Simulation summary

We ran G0W0 with spin-orbit coupling on lead hafnium oxide (No. 161) and found that its calculated energy band gap is 4.23 eV. Experiment gives PbHfO3 (perovskite, Pbam) a band gap of 3.4 eV (optical measurement).